Computed values

DFT-r2SCAN gives orthorhombic Ca2Ir2Cu in Immm, no. 71 a field gradient Vzz (Ca) of -3.10 ×10²¹ V/m², a field gradient's asymmetry (Ca) of 0.93, a quadrupole coupling size (Ca) of 3.06 MHz, a highest NQR line (Ca) of 0.594 MHz, a field gradient Vzz (Cu) of -4.65 ×10²¹ V/m² and a field gradient's asymmetry (Cu) of 0.43.

r²SCAN+D3(BJ)-ATM predicts that triclinic tungsten oxytetrachloride in P-1, no. 2 has a volume of 24.4 Å³/atom. When WOCl4 (I4) is measured, the volume is 23.94 Å³/atom (diffraction).

DFT-r2SCAN gives hexagonal La3PdGa3Ge2 in P-62m, no. 189 an absorption of a small sphere in water (400 to 700 nm) of 13 μm²/μm³ and an absorption of a small sphere in water (700 to 1350 nm) of 3.9 μm²/μm³.

r²SCAN+rVV10 predicts that Ag2Al2Te3S in C2 has an energy above hull of 37 meV/atom, a cohesive energy of 3.55 eV/atom, a density of 5.14 g/cm³ and a formation energy with spin-orbit coupling of -0.493 eV/atom.

DFT-HSE06 predicts that monoclinic Na3MnNp2N6 in C2/m, no. 12 has a calculated band gap of 1.94 eV.

DFT-PBEsol predicts that tetragonal Mn2FeOsSi8 in I4/mmm, no. 139 has a bulk modulus of 191 GPa.

r²SCAN+U gives tetragonal CaAgFeF6 in P42nm, no. 102 an electrons per atom (filled shells, Ag 4d) of 9.9, a band centre from the valence band top (filled shells, Ag 4d) of -0.78 eV, an electrons per atom (filled shells, Fe 3d) of 5.5, a band centre from the valence band top (filled shells, Fe 3d) of -6.87 eV, an electrons per atom (filled shells, F 2p) of 5.7 and a band centre from the valence band top (filled shells, F 2p) of -4.06 eV.

r²SCAN+U predicts that orthorhombic KNiAsO4·H2O in Pmn21, no. 31 has an electrons per atom (filled shells, K 3p) of 6.0, a band centre from the valence band top (filled shells, K 3p) of -11.55 eV, an electrons per atom (filled shells, Ni 3d) of 8.2, a band centre from the valence band top (filled shells, Ni 3d) of -2.21 eV, an electrons per atom (filled shells, H 1s) of 0.4 and a band centre from the valence band top (filled shells, H 1s) of -7.49 eV.

DFT-r2SCAN gives a neutral vacancy on the copper sublattice (VCu) in monoclinic Li2Cu4S3 in C2/m, no. 12 (Cu-rich regime) a formation energy of -0.64 eV.

DFT (LDA) gives orthorhombic ZnSbP in I212121, no. 24 a volume of 21.4 Å³/atom.

DFT-r2SCAN gives hexagonal YScZn2Sn2 in P63/mmc, no. 194 a plasma energy (a) of 2.5 eV and a plasma energy (c) of 1.8 eV.

r²SCAN+U gives rhombohedral Cs2V3MoF12 in R-3m, no. 166 a mean Bader basin volume (Cs) of 39.5 Å³, a mean Bader basin volume (V) of 9.2 Å³, a mean Bader basin volume (Mo) of 12.8 Å³ and a mean Bader basin volume (F) of 15.1 Å³.

rMS-RPBEl predicts that monoclinic Ga2Al3AsSb4 in Cm, no. 8 (remark: doubtful: it includes the strain energy of another functional's geometry) has a formation energy of -0.20 eV/atom.

DFT-PBEsol predicts that the D019 ZrNi3(10-11) surface in P63/mmc, no. 194 (non-spin-polarized) has a work function of 4.45 eV.

PET-MAD-S 1.6+D3(BJ) (machine-learned potential) predicts that In3GaSe3S in Cm (at 2 GPa) has a lowest optical phonon at the zone centre (negative if imaginary) of 42.23 cm⁻¹.

r²SCAN+rVV10 gives orthorhombic BaSrMgSbP in Cmc21, no. 36 an electrons per atom (filled shells, Ba 5p) of 6.0, a band centre from the valence band top (filled shells, Ba 5p) of -13.40 eV, an electrons per atom (filled shells, Sb 5s) of 1.8, a band centre from the valence band top (filled shells, Sb 5s) of -8.36 eV, an electrons per atom (filled shells, Sb 5p) of 4.9 and a band centre from the valence band top (filled shells, Sb 5p) of -1.42 eV.

r²SCAN+rVV10 with HSE06 band edges predicts that an oxygen substitutional on phosphorus (OP) in orthorhombic Ba2In5P5 in Pnma, no. 62 (4c lattice site at (0.38, 0.25, 0.51) in reduced coordinates) has a zero phonon line (hole capture at charge 0) of 0.54 eV, a relaxation energy (hole capture at charge 0) of 0.16 eV, a mean phonon energy (hole capture at charge 0) of 20 meV, a lower bound on the Huang Rhys factor (hole capture at charge 0) of 8.1, a classical barrier to nonradiative capture (hole capture at charge 0) of 0.23 eV and an emission peak if radiative (hole capture at charge 0) of 0.38 eV.

r²SCAN+U gives tetragonal CdPaPuO6 in P42nm, no. 102 a mean Bader basin volume (Cd) of 14.7 Å³, a mean Bader basin volume (Pa) of 16.0 Å³, a mean Bader basin volume (Pu) of 15.0 Å³ and a mean Bader basin volume (O) of 14.7 Å³.

DFT-r2SCAN predicts that β-PbAlO(BO3) has an electron mass (along b) of 0.55 m_e, an electron mass (along c) of 0.60 m_e and an electron mass (along a) of 1.2 m_e.

r²SCAN+U gives rhombohedral CeAc3O6 in R-3, no. 148 a mean Bader basin volume (Ce) of 18.6 Å³, a mean Bader basin volume (Ac) of 24.0 Å³ and a mean Bader basin volume (O) of 18.1 Å³.

DFT-HSE06 predicts that rhombohedral BeCd3TeS3 in R3m, no. 160 (with the lattice vectors of BeHg3TeS3) has a calculated smallest direct gap of 2.004 eV.

DFT-HSE06 gives a pair made of a phosphorus substitutional on silicon and hydrogen at an interstitial site (P_Si–H_i) in tetragonal zirconium silicate in I41/amd, no. 141 (remark: some electrons of P_Si(-3) may be the host's own) a binding energy (positive if they attract) (Fermi level at the host's own trapped electron's level) of -0.15 eV.

DFT-r2SCAN predicts that monoclinic Ru5Rh in Cm, no. 8 has a formation energy of 0.00 eV/atom.

r²SCAN with the coupling to phonons gives monoclinic CoNi4Zn2Si8 in C2/m, no. 12 (spin-orbit: if heavy) a Sommerfeld coefficient γ in r2SCAN, with any correction for spin-orbit coupling of 14.46 mJ/(mol K²).